According to HSE06+D3, orthorhombic ZrSnSe3 [Pnma] has a volume of 25.2 Å³ per atom.
According to PBEsol, tetragonal Sc2GaN3 [I4/mmm] has a volume of 10.7 Å³ per atom.
According to optB86b-vdW, monoclinic Cs3TlTeS [P21/m] has a volume of 40.8 Å³ per atom.
According to r²SCAN, tetragonal ScMnCoSi2 [I-4m2] has a volume of 14.3 Å³ per atom.
At the r²SCAN+rVV10 level, monoclinic HgZnCr2O8 [Pm] shows a volume of 12.5 Å³ per atom.
At the PBEsol level, zinc-blende CdTe (+0.75% (111) biaxial strain) shows a volume of 34.2 Å³ per atom. Measurements on unstrained CdTe (F-43m) find a volume of 34.01 Å³/atom (diffraction).
According to r²SCAN, orthorhombic KCuCo2Se3 [Fmmm] has a volume of 22.7 Å³ per atom.
At the PBE level, pyrophanite (MnTiO3) shows a volume of 10.9 Å³ per atom. When it is measured, the volume is 10.89 Å³/atom (diffraction).
At the LDA level, rock-salt CsF [Fm-3m] shows a volume of 24.7 Å³ per atom. In experiments on it, the volume is 27.11 Å³/atom (diffraction).
At the r²SCAN level, tetragonal GaGe3Si6 [I-4m2] shows a volume of 21.2 Å³ per atom.
At the HSE06 level, wurtzite MgS [P63mc] shows a volume of 22.7 Å³ per atom. When MgS (Fm-3m) is measured, the volume is 17.61 Å³/atom (diffraction).
According to PBEsol, rhombohedral LiMoO3 [R3c] has a volume of 10.2 Å³ per atom.
According to PBE, hexagonal Ti3Ni3Si2B [P-62m] has a volume of 12.3 Å³ per atom.
At the PBEsol level, tetragonal TiTaIr2 [P4/mmm] shows a volume of 15.1 Å³ per atom.
At the r²SCAN+D3 level, hexagonal BiTeCl [P63mc] shows a volume of 33.1 Å³ per atom.
At the PBEsol level, Cr2CN [P-3m1] (remark: doubtful) shows a volume of 9.4 Å³ per atom.
According to EAM (force field), tetragonal TaW3 [P4/mmm] has a volume of 16.3 Å³ per atom.
At the PBE level, monoclinic Au3CuSn4 [P2/m] shows a volume of 22.7 Å³ per atom.
According to PBE, cubic LiZrRuSb [F-43m] has a volume of 16.8 Å³ per atom.
According to r²SCAN, tetragonal LiGa2Al2 [I4/mmm] has a volume of 16.1 Å³ per atom.
According to r²SCAN, tetragonal LaCu2Si2 [I4/mmm] has a volume of 17.1 Å³ per atom.
According to r²SCAN+D4, triclinic TiGe2TeF6 [P1] has a volume of 18.7 Å³ per atom.
According to r²SCAN, rhombohedral La2Cd17 [R-3m] has a volume of 22.8 Å³ per atom. Measurements on La2Cd17 (P63/mmc) find a volume of 22.81 Å³/atom (diffraction).
At the WC level, Sr2NBr [R-3m] shows a volume of 23.9 Å³ per atom. In the lab, it shows a volume of 24.37 Å³/atom (diffraction).